Within HSE06, Ga substituting for Cd (site 2 of 2) in Cd2HgS3 (P63mc) (1 in 12) is found to have a calculated max. energy gap near E<sub>F</sub> of 1.153 eV and a calculated energy gap between occupied and unoccupied states of 0.000 eV. A Si<sub>O</sub> center in 3R-copper indium oxide (1/26 substitution) was studied in PBEsol, where its calculated max. energy gap near E<sub>F</sub> equals 0.231 eV and its calculated energy gap between occupied and unoccupied states equals 0.231 eV. Within r²SCANh, B<sub>2</sub>KO<sub>6</sub>Sb (R-3) is found to have a calculated max. energy gap near E<sub>F</sub> of 5.271 eV and a calculated energy gap between occupied and unoccupied states of 5.271 eV. A V<sub>La</sub><sup>×</sup> center in lanthanum yttriate (LaYO<sub>3</sub>) (P-6m2) (calculated in a cell of 30 atoms) was studied in HSE06, where its calculated max. energy gap near E<sub>F</sub> equals 3.000 eV, its calculated energy gap between occupied and unoccupied states equals 0.000 eV, its total spin moment m<sub>s</sub> of the cell equals 3 μB and its max. atomic spin moment m<sub>s</sub> equals 0.328 μB. kutnahorite (C<sub>2</sub>CaMnO<sub>6</sub>) was studied in PBEsol, where its calculated max. energy gap near E<sub>F</sub> equals 2.058 eV and its calculated energy gap between occupied and unoccupied states equals 2.058 eV. A F<sub>O</sub> center (next to 2 Ca and 3 In) in calcium indium oxide (CaIn<sub>2</sub>O<sub>4</sub>) (Cmcm) (1/16 substitution) was studied in r²SCAN+D3(BJ)-ATM, where its calculated max. energy gap near E<sub>F</sub> equals 2.065 eV and its calculated energy gap between occupied and unoccupied states equals 0.000 eV. In experiments on undoped CaIn2O4 (orthorhombic, Pnma), the band gap is 3.88 eV (powder, diffuse reflectance). Within PBEsol+U, a C<sub>O</sub> center in ceria (cerium(IV) oxide) (Fm-3m) (1/32 substitution) (remark: doubtful) is found to have a calculated max. energy gap near E<sub>F</sub> of 0.776 eV. In the lab, undoped CeO2 (cubic, Fm-3m) shows a band gap of 3.2 eV. Within TASK, an Y<sub>Ba</sub> center in Ruddlesden-Popper dibarium stannate (I4/mmm) (1/10 substitution) (remark: doubtful: a missing or small moment may come from starting with too little spin, or none) is found to have a calculated max. energy gap near E<sub>F</sub> of 3.250 eV and a calculated energy gap between occupied and unoccupied states of 0.000 eV. A V<sub>Ge</sub><sup>×</sup> center (site 1 of 2) in Ge<sub>2</sub>SnTe<sub>3</sub> (P3m1) (calculated in a cell of 24 atoms) was studied in HSE06, where its calculated max. energy gap near E<sub>F</sub> equals 0.461 eV and its calculated energy gap between occupied and unoccupied states equals 0.000 eV. Within DD-r²SCANH, elemental silicon (Si) (C2/m) is found to have a calculated max. energy gap near E<sub>F</sub> of 0.783 eV and a calculated energy gap between occupied and unoccupied states of 0.783 eV. When Si (diamond structure, Fd-3m) is measured, the band gap is 1.12 eV. Re substituting for In in chalcopyrite CuInSe2 (I-42d) (1 in 8) was studied in r²SCANh, where its calculated max. energy gap near E<sub>F</sub> equals 0.565 eV and its calculated energy gap between occupied and unoccupied states equals 0.565 eV. In the lab, undoped CuInSe2 (chalcopyrite, I-42d) shows a band gap of 1.04 eV (300 K). arsenic(III) selenide (As<sub>2</sub>Se<sub>3</sub>) (C2/m) was studied in HSE06, where its calculated max. energy gap near E<sub>F</sub> equals 1.085 eV and its calculated energy gap between occupied and unoccupied states equals 1.085 eV. Measurements on As2Se3 (amorphous) find an optical gap of 1.8 eV (approximate).